First-principles data

r²SCAN shifted to the HSE06 gap gives Zr$_{2}$ON$_{2}$ (P1) a n$_{∞}$ of 2.57, an ε$_{∞}$ of 6.61, a refractive index at 589 nm of 2.70, a double refraction at long wavelengths of 0.043, a refractive-index anisotropy at 589 nm of 0.054 and an Abbe's number of 15.
r²SCAN+rVV10 shifted to the HSE06 gap gives Ba$_{3}$EuI$_{8}$ (I4/mmm) a n$_{∞}$ of 1.85, an ε$_{∞}$ of 3.43, a refractive index at 589 nm of 1.89, a double refraction at long wavelengths of 0.000, a refractive-index anisotropy at 589 nm of 0.000 and an Abbe's number of 33.
r²SCAN+U shifted to the HSE06 gap gives SrMnP$_{2}$O$_{7}$ (P2$_{1}$/c) a n$_{∞}$ of 1.63, an ε$_{∞}$ of 2.67, a refractive index at 589 nm of 1.65, a double refraction at long wavelengths of 0.015, a refractive-index anisotropy at 589 nm of 0.015 and an Abbe's number of 72.
r²SCAN+rVV10 shifted to the HSE06 gap predicts that K$_{3}$Y$_{2}$ScS$_{6}$ (C2/m) has a n$_{∞}$ of 2.18, an ε$_{∞}$ of 4.75, a refractive index at 589 nm of 2.29, a double refraction at long wavelengths of 0.107, a refractive-index anisotropy at 589 nm of 0.138 and an Abbe's number of 14.
r²SCAN+rVV10 shifted to the HSE06 gap predicts that Cs$_{3}$Rb$_{2}$I$_{5}$ (C2/m) has a n$_{∞}$ of 1.70, an ε$_{∞}$ of 2.89, a refractive index at 589 nm of 1.74, a double refraction at long wavelengths of 0.001, a refractive-index anisotropy at 589 nm of 0.002 and an Abbe's number of 27.
r²SCAN+rVV10 shifted to the HSE06 gap gives W$_{2}$SeS$_{3}$ (P-6m2) a n$_{∞}$ of 3.37, an ε$_{∞}$ of 11.3, a refractive index at 589 nm of 4.20, a double refraction at long wavelengths of 0.706, a refractive-index anisotropy at 589 nm of 1.570 and a direct-transition absorption onset at α = 1 × 10⁴ cm⁻¹ of 2.08 eV.
r²SCAN shifted to the HSE06 gap predicts that Cs2PbCuF6 (Fm-3m) has a n$_{∞}$ of 1.65, an ε$_{∞}$ of 2.72, a refractive index at 589 nm of 1.68, an Abbe's number of 26, a direct-transition absorption onset at α = 1 × 10⁴ cm⁻¹ of 3.39 eV and a computed absorption onset relative to the band gap of 0.25 eV.
r²SCAN shifted to the HSE06 gap gives MgCdS$_{2}$ (R-3m) a n$_{∞}$ of 2.44, an ε$_{∞}$ of 5.94, a refractive index at 589 nm of 2.55, a double refraction at long wavelengths of 0.027, a refractive-index anisotropy at 589 nm of 0.033 and a direct-transition absorption onset at α = 1 × 10⁴ cm⁻¹ of 3.73 eV.
r²SCAN+rVV10 shifted to the HSE06 gap predicts that K$_{3}$Sc$_{2}$NpTe$_{6}$ (C2/m) has a n$_{∞}$ of 2.61, an ε$_{∞}$ of 6.79, a refractive index at 589 nm of 3.20, a double refraction at long wavelengths of 0.316, a refractive-index anisotropy at 589 nm of 0.880 and a direct-transition absorption onset at α = 1 × 10⁴ cm⁻¹ of 1.83 eV.
r²SCAN+U shifted to the HSE06 gap gives Sr$_{2}$Co$_{2}$O$_{5}$ (Cm) a n$_{∞}$ of 2.07, an ε$_{∞}$ of 4.29, a refractive index at 589 nm of 2.16, a double refraction at long wavelengths of 0.119, a refractive-index anisotropy at 589 nm of 0.149 and an Abbe's number of 14.
r²SCAN shifted to the HSE06 gap gives CaMgSc4S8 (R3m) a n$_{∞}$ of 2.33, an ε$_{∞}$ of 5.43, a refractive index at 589 nm of 2.47, a double refraction at long wavelengths of 0.062, a refractive-index anisotropy at 589 nm of 0.084 and an Abbe's number of 12.
r²SCAN+rVV10 shifted to the HSE06 gap predicts that VAt$_{2}$ (P-3m1) has a n$_{∞}$ of 2.27, an ε$_{∞}$ of 5.14, a refractive index at 589 nm of 2.36, a double refraction at long wavelengths of 0.086, a refractive-index anisotropy at 589 nm of 0.105 and an Abbe's number of 18.
r²SCAN+rVV10 shifted to the HSE06 gap gives benzene I (C$_{6}$H$_{6}$) a n$_{∞}$ of 1.75, an ε$_{∞}$ of 3.06, a refractive index at 589 nm of 1.79, a double refraction at long wavelengths of 0.149, a refractive-index anisotropy at 589 nm of 0.165 and an Abbe's number of 25. As measured, C6H6 (Pbca) has a refractive index of 1.62 (film, at 670 nm, 100 K, two-angle laser interferometry).
r²SCAN shifted to the HSE06 gap gives Li$_{4}$Sm$_{3}$YSe$_{8}$ (R-3m) a n$_{∞}$ of 2.49, an ε$_{∞}$ of 6.20, a refractive index at 589 nm of 2.68, a double refraction at long wavelengths of 0.108, a refractive-index anisotropy at 589 nm of 0.146 and a direct-transition absorption onset at α = 1 × 10⁴ cm⁻¹ of 3.24 eV.
r²SCAN shifted to the HSE06 gap gives BiMgO2F (P4mm) a n$_{∞}$ of 1.94, an ε$_{∞}$ of 3.76, a refractive index at 589 nm of 1.99, a double refraction at long wavelengths of 0.119, a refractive-index anisotropy at 589 nm of 0.129 and an Abbe's number of 25.
r²SCAN+U+rVV10 shifted to the HSE06 gap gives KNaMoBr6 (P-31c) a n$_{∞}$ of 2.02, an ε$_{∞}$ of 4.08, a refractive index at 589 nm of 2.07, a double refraction at long wavelengths of 0.025, a refractive-index anisotropy at 589 nm of 0.070 and a direct-transition absorption onset at α = 1 × 10⁴ cm⁻¹ of 1.39 eV.
r²SCAN shifted to the HSE06 gap predicts that Pr$_{2}$ScRhO$_{6}$ (P2$_{1}$/c) has a n$_{∞}$ of 2.19, an ε$_{∞}$ of 4.79, a refractive index at 589 nm of 2.25, a double refraction at long wavelengths of 0.035, a refractive-index anisotropy at 589 nm of 0.039 and an Abbe's number of 30.
r²SCAN shifted to the HSE06 gap gives CrCmO$_{4}$Cl (C2/m) a n$_{∞}$ of 2.15, an ε$_{∞}$ of 4.61, a refractive index at 589 nm of 2.27, a double refraction at long wavelengths of 0.159, a refractive-index anisotropy at 589 nm of 0.184 and an Abbe's number of 10.
r²SCAN+rVV10 shifted to the HSE06 gap predicts that HgCd$_{3}$Te$_{4}$ (P-43m) has a n$_{∞}$ of 2.86, an ε$_{∞}$ of 8.18, a refractive index at 589 nm of 3.19, a direct-transition absorption onset at α = 1 × 10⁴ cm⁻¹ of 1.15 eV, a computed absorption onset relative to the band gap of 0.03 eV and a direct-transition absorption onset at α = 10 × 10⁴ cm⁻¹ of 2.34 eV.
r²SCAN shifted to the HSE06 gap gives Cs3YTa2O8 (P-3m1) a n$_{∞}$ of 1.78, an ε$_{∞}$ of 3.17, a refractive index at 589 nm of 1.81, a double refraction at long wavelengths of 0.023, a refractive-index anisotropy at 589 nm of 0.025 and an Abbe's number of 44.
r²SCAN shifted to the HSE06 gap gives Na$_{2}$TbWO$_{4}$(PO$_{4}$) (Ibca) a n$_{∞}$ of 1.70, an ε$_{∞}$ of 2.90, a refractive index at 589 nm of 1.72, a double refraction at long wavelengths of 0.041, a refractive-index anisotropy at 589 nm of 0.043 and an Abbe's number of 48.
r²SCAN shifted to the HSE06 gap predicts that YGeSbO$_{5}$ (Pbca) has a n$_{∞}$ of 1.99, an ε$_{∞}$ of 3.96, a refractive index at 589 nm of 2.04, a double refraction at long wavelengths of 0.018, a refractive-index anisotropy at 589 nm of 0.021 and an Abbe's number of 30.
r²SCAN+rVV10 shifted to the HSE06 gap predicts that RbTlI$_{2}$ (R-3m) has a n$_{∞}$ of 1.99, an ε$_{∞}$ of 3.94, a refractive index at 589 nm of 2.07, a double refraction at long wavelengths of 0.018, a refractive-index anisotropy at 589 nm of 0.023 and an Abbe's number of 16.
r²SCAN shifted to the HSE06 gap gives trigonal CsTa₃O₆(SeO₃)₂ (P-3m1) a n$_{∞}$ of 1.94, an ε$_{∞}$ of 3.78, a refractive index at 589 nm of 1.99, a double refraction at long wavelengths of 0.169, a refractive-index anisotropy at 589 nm of 0.189 and an Abbe's number of 27.
r²SCAN+rVV10 shifted to the HSE06 gap gives C$_{14}$H$_{20}$CoSi$_{2}$ (P2$_{1}$) a n$_{∞}$ of 1.75, an ε$_{∞}$ of 3.05, a refractive index at 589 nm of 1.78, a double refraction at long wavelengths of 0.008, a refractive-index anisotropy at 589 nm of 0.012 and a direct-transition absorption onset at α = 1 × 10⁴ cm⁻¹ of 4.27 eV.
r²SCAN+rVV10 shifted to the HSE06 gap gives Ba$_{5}$Sb$_{4}$ (Cmce) a n$_{∞}$ of 3.09, an ε$_{∞}$ of 9.57, a refractive index at 589 nm of 4.27, a double refraction at long wavelengths of 0.039, a refractive-index anisotropy at 589 nm of 0.551 and a direct-transition absorption onset at α = 1 × 10⁴ cm⁻¹ of 1.20 eV.
r²SCAN+rVV10 shifted to the HSE06 gap gives K2TbDyS4 (P2/m) a n$_{∞}$ of 2.16, an ε$_{∞}$ of 4.68, a refractive index at 589 nm of 2.26, a double refraction at long wavelengths of 0.105, a refractive-index anisotropy at 589 nm of 0.133 and an Abbe's number of 15.
r²SCAN shifted to the HSE06 gap predicts that Hf$_{2}$ZrAu$_{4}$Sn$_{4}$ (I-42m) has a n$_{∞}$ of 4.31, an ε$_{∞}$ of 18.6, a refractive index at 589 nm of 5.51, a double refraction at long wavelengths of 0.053, a refractive-index anisotropy at 589 nm of 0.382 and a direct-transition absorption onset at α = 1 × 10⁴ cm⁻¹ of 1.28 eV.
r²SCAN shifted to the HSE06 gap gives YHPo (P-6m2) a n$_{∞}$ of 3.17, an ε$_{∞}$ of 10.1, a refractive index at 589 nm of 3.72, a double refraction at long wavelengths of 0.221, a refractive-index anisotropy at 589 nm of 0.244 and a direct-transition absorption onset at α = 1 × 10⁴ cm⁻¹ of 2.19 eV.
r²SCAN+rVV10 shifted to the HSE06 gap predicts that AgScZrSe4 (Imma) has a n$_{∞}$ of 3.06, an ε$_{∞}$ of 9.34, a refractive index at 589 nm of 3.65, a double refraction at long wavelengths of 0.052, a refractive-index anisotropy at 589 nm of 0.327 and a direct-transition absorption onset at α = 1 × 10⁴ cm⁻¹ of 1.04 eV.
r²SCAN+U shifted to the HSE06 gap gives MnCrO4 (Cmcm) a n$_{∞}$ of 2.51, an ε$_{∞}$ of 6.29, a refractive index at 589 nm of 2.95, a double refraction at long wavelengths of 0.175, a refractive-index anisotropy at 589 nm of 0.317 and a direct-transition absorption onset at α = 1 × 10⁴ cm⁻¹ of 1.47 eV.
r²SCAN shifted to the HSE06 gap predicts that AgCNH$_{2}$S$_{2}$ (I-42d) has a n$_{∞}$ of 2.24, an ε$_{∞}$ of 5.00, a refractive index at 589 nm of 2.36, a double refraction at long wavelengths of 0.125, a refractive-index anisotropy at 589 nm of 0.136 and an Abbe's number of 13.